First-principles data

altaite (lead telluride) (PbTe) / DFT-PBEsol / average linear thermal expansion coefficient at room temperature 18.16 10⁻⁶/K / Grüneisen parameter at room temperature 1.998 / Cp (300 K) 50.98 J/(mol K) / S(298.15 K) 108.54 J/(mol K) [experiment: linear thermal expansion coefficient = 19.8 10⁻⁶/K (cubic, 300 K), Grüneisen parameter = 2.03 (rocksalt, temperature-independent value, diffraction), heat capacity = 50.5 J/(mol K) (298 K), standard entropy = 110 J/(mol K) (298.15 K, evaluated compilation)]
NaPdSn intermetallic [Pnma] / a learned potential, quasi-harmonic to first order, at constant pressure, on a structure that the potential relaxed and DFT didn't / constant-pressure heat capacity at room temperature from a machine-learning potential 73.5 J/(mol K)
Zr5Pb3P [P63/mcm] / PET-MAD, by thermodynamic integration / melting point predicted by a universal machine-learning interatomic potential 2016 K / melting enthalpy ΔHm from a foundation-model potential 340.2 kJ/mol / volume change on melting (universal potential) 10.7 %
ordered Ta0.5Nb0.5C [R-3m] / PET-OMAD-S (machine-learned potential) / S(298.15 K) 43.94 J/(mol K)
zirconium hafnium carbide Zr2HfC3 [I4/mmm] / DFT-PBEsol / minimum optical phonon frequency ω_min at the Γ point (imaginary modes negative) 152.0 1/cm / average linear thermal expansion coefficient at room temperature 5.348 10⁻⁶/K / Grüneisen parameter at room temperature 1.556 / Cp (300 K) 114.18 J/(mol K) / S(298.15 K) 107.40 J/(mol K)
LiMg intermetallic [Pm-3m] / PET-OMAD, quasi-harmonic to first order, at constant pressure, on a structure that the potential relaxed and DFT didn't / constant-pressure heat capacity at room temperature from a machine-learning potential 47.0 J/(mol K)
Pa2Rh3Pd3 intermetallic [Im-3m] / PET-MAD, quasi-harmonic to first order, at constant pressure, on a structure that the potential relaxed and DFT didn't / constant-pressure heat capacity at room temperature from a machine-learning potential 195.2 J/(mol K)
Mg3ZrHg5 intermetallic [I4mm] / PBEsol, quasi-harmonic to first order, at constant pressure, with the electrons' part, if any / Cp at room temperature (PBEsol) 230.4 J/(mol K)